According to r²SCAN, K3NaHf2S6 [C2/m] has an atomic volume of 23.8 Å^3/atom.
Measurements on unstrained Ta2Co (I4/mcm) find a volume of 15.49 Å³/atom (diffraction). According to PET-MAD-S 1.6 (machine-learned potential), Ta$_2$Co [No. 140] (biaxially strained by +1% in the (110) plane) has an atomic volume of 15.5 Å^3/atom.
At the rev-vdW-DF2 level, NaSnAs [No. 166] shows an atomic volume of 26.1 Å^3/atom.
According to r²SCAN, PdAg$_4$Sn [No. 12] has an atomic volume of 17.7 Å^3/atom.